Task: estimate the r2SCAN+U result for BaCuFeF6 (P212121).
Answer: calculated density 4.60 g cm⁻³ and energy relative to competing phases 60 meV per atom

In the lab, TiNiSn (F-43m) shows a = 5.93 Å (half-Heusler, powder).
Q: What does DFT-r2SCAN give for half-Heusler titanium nickel stannide?
A: The unit-cell edge length a is 5.905 Å.

Q: What does DFT-r2SCAN give for TiNbGaN (P-6m2)?
A: The Ga 4p electron count per atom (filled states) is 2.2, the occupied Ga 4p band centre relative to EF is -3.25 eV, the N 2p electron count per atom (filled states) is 4.0 and the occupied N 2p band centre relative to EF is -6.18 eV.

Task: estimate the r2SCAN+rVV10 result for NaCaHoBr6 (P-31c).
Answer: effective mass of holes in the a–b plane 6.5 m_e and hole effective mass along c 0.75 m_e

Q: What does DFT-r2SCAN give for the (101) surface of TiW4Si3 (I4/mcm)?
A: The vacuum work function is 4.5 eV.

Task: estimate the DFT-HSE06 result for InAl4As4Sb (R3m) (+1% (0001) biaxial strain).
Answer: perpendicular strain ε⊥ along the (0001) normal -0.503 %

Q: What does r2SCAN+D3(BJ)-ATM give for Ag4Ge2S4TeSe (Cm)?
A: The formation energy per atom is -0.3 eV per atom.

Q: What does r2SCAN+rVV10 give for C5H9NO2 (P212121)?
A: The B/G is 2.31, the longitudinal sound velocity vL is 4.62 km s⁻¹, the transverse acoustic velocity is 2.42 km s⁻¹, the Debye sound velocity vD is 2.71 km s⁻¹, the Debye temperature θD is 410 K and the theoretical minimum κL is 1.4 W/m·K.

Task: estimate the a hydrogen-like model (on r2SCAN+rVV10's band mass) result for interstitial Li in AgMg2InSe4 (Cm) (remark: a hydrogen-like estimate).
Answer: donor transition level below the conduction band minimum 0.03 eV and deepest defect level measured from the nearest band edge 0.03 eV

Task: estimate the DFT-r2SCAN result for Ca2MgIn (Fm-3m).
Answer: formation energy per atom -0.4 eV per atom

Task: estimate the DFT-r2SCAN result for LaIr2GeP (P4/nmm).
Answer: bulk modulus 179 GPa

Task: estimate the r2SCAN with HSE06 band edges result for the point defect Li_Sr in Sr3Al3Ge2SbO14 (P321) (remark: further charges may be stable).
Answer: transition level ε(0/−) measured from the VBM 1.71 eV and transition level ε(0/−) measured down from the CBM 3.76 eV

Q: What does EAM (force field) give for Pt2Ag3 (R-3m)?
A: The cell volume per atom is 16 A^3/atom.

Task: estimate the DFT-r2SCAN result for Cu2MnSiSe4 (I-42m).
Answer: effective mass of holes in the a–b plane 1.4 m_e and hole effective mass along c 1.5 m_e

Task: estimate the DFT-r2SCAN result for NiZnBi (P21/m).
Answer: worst-axis ρ0λ 24.6 ×10⁻¹⁶ Ω m²

Q: What does r2SCAN with HSE06 band edges give for the point defect Li_Ca in Sr2CaBN3 (P4/mmm)?
A: The transition level ε(3+/2+) measured from the VBM is 0.53 eV and the transition level ε(3+/2+) measured down from the CBM is 1.17 eV.